Calculated properties

MgGaAlSe4 (I-4) / a hybrid's calculation of manganese's light (HSE06 ΔSCF on r²SCAN+U's structure, scaled to measurement) / Eem(Mn²⁺): 2.136 eV
monoclinic Na2MgSiO4 (Pc) / a hybrid's calculation of manganese's light (HSE06 ΔSCF on r²SCAN+U's structure, scaled to measurement) / Eem(Mn²⁺): 2.347 eV
orthorhombic CaCd(AsO4)(OH) (Pnnm) / a hybrid's calculation of manganese's light (HSE06 ΔSCF on r²SCAN+U's structure, scaled to measurement) / Eem(Mn²⁺): 1.8 eV
Cd2SiS4 (I-4) / a hybrid's calculation of manganese's light (HSE06 ΔSCF on r²SCAN+U's structure, scaled to measurement) / Eem(Mn²⁺): 2.033 eV
trigonal Mg5O(OH)8 (P-3m1) / a hybrid's calculation of manganese's light (HSE06 ΔSCF on r²SCAN+U's structure, scaled to measurement) / Eem(Mn²⁺): 1.601 eV
orthorhombic ordered Mg0.8Zn0.2O (Cmc21) / a hybrid's calculation of manganese's light (HSE06 ΔSCF on r²SCAN+U's structure, scaled to measurement) / Eem(Mn²⁺): 2.305 eV
orthorhombic CsMgHfF7 (Cmcm) / a hybrid's calculation of manganese's light (HSE06 ΔSCF on r²SCAN+U's structure, scaled to measurement) / Eem(Mn²⁺): 2.23 eV
cubic Sr2CdTeO6 (Fm-3m) / a hybrid's calculation of manganese's light (HSE06 ΔSCF on r²SCAN+U's structure, scaled to measurement) / Eem(Mn²⁺): 2.239 eV
monoclinic Mg(BF4)2 (C2/m) / a hybrid's calculation of manganese's light (HSE06 ΔSCF on r²SCAN+U's structure, scaled to measurement) / Eem(Mn²⁺): 2.32 eV
MgZnS2 (P-4m2) / a hybrid's calculation of manganese's light (HSE06 ΔSCF on r²SCAN+U's structure, scaled to measurement) / Eem(Mn²⁺): 2.158 eV